Computed values

Crystal; Space group; System; Theory; Remark; Result; experimental value
orthorhombic CsMgZn₃As₂P; Pmm2; -; r2SCAN meta-GGA; -; band gap E_g neglecting spin-orbit coupling (r2SCAN) 0.54 eV; -
LaAu6Al4; P-6m2; -; r2SCAN meta-GGA; -; density of electronic states at ε_F 0.35 per eV per atom; -
Cu2ZnSiS2Se2; Fmm2; -3% biaxial strain in the (001) plane, other dimensions held; BLYP; -; calculated bandgap 0.72 eV; -
tetragonal chromium disilicide; I4/mmm; -; r2SCAN meta-GGA; metallic, and in good metals electrons carry most of the heat; "B/G 1.12; longitudinal elastic wave velocity (v_l) 9.54 km s⁻¹; transverse sound velocity 6.09 km s⁻¹; v_m 6.69 km s⁻¹; θ_D 880 K; κ_min 2.4 W/(m·K)"; CrSi2 (P6222): Debye temperature 793 K (single crystal, from elastic constants, from the single-crystal elastic constants of Nakamura)